First-principles data

quartz-type AlAsO4 / r²SCAN / bulk modulus B0 34 GPa; vs measured: bulk modulus 36 GPa (low-quartz type, single crystal, single-crystal X-ray diffraction in diamond-anvil cell)
Ni in Fm-3m / r2SCAN+D4 / bulk modulus B0 226 GPa; vs measured: bulk modulus 186 GPa (fcc)
Mg2TiRh4Ge in P4/mmm / r²SCAN / bulk modulus B0 180 GPa
La2Ni3PdSi4 in P-4m2 / r²SCAN / bulk modulus B0 129 GPa